| Formula | Space group | System | experiment | Theory | Volume per atom [A^3/atom] |
|---|---|---|---|---|---|
| KTmSe2 | R-3m | - | - | r²SCAN+rVV10 | 27.6 |
| Ti$_{5}$ON$_{4}$ | C2/m, No. 12 | - | - | DFT-r2SCAN | 9.6 |
| Pd4Ni4Pt | I4/mmm | - | - | DFT-PBEsol | 12.9 |
| Sn$_{2}$PtSe$_{6}$ (tin platinum selenide) | P-31m, No. 162 | biaxial ε$_{∥}$ = +1.5%, (0001) plane | - | rVV10 | 26.0 |
| Cu$_{5}$Sn intermetallic | Cmmm, No. 65 | under 4 GPa pressure | - | PET-OMat-S (machine-learned potential) | 13.2 |
| HfCu3 | Pm-3m | - | - | DFT-r2SCAN | 14.4 |
| Hg$_{2}$O (mercury oxide) | Cm, No. 8 | - | - | r²SCAN+D4 | 19.2 |
| Cs$_{2}$K$_{2}$PuO$_{6}$ (cesium potassium plutonium oxide) | C2/m, No. 12 | - | - | DFT-r2SCAN | 21.9 |
| Hf$_{4}$Si$_{2}$CN | P-3m1, No. 164 | - | - | revTPSS | 14.9 |
| CaSn$_{2}$O$_{5}$ (calcium tin oxide) | C2/c, No. 15 | - | - | DFT-r2SCAN | 14.1 |
| BeH2 | I-42d | - | BeH2 (Ibam): volume = 8.09 Å³/atom (diffraction) | optB86b-vdW | 8.0 |
| YZrGe | I4/mmm | - | - | DFT-r2SCAN | 23.0 |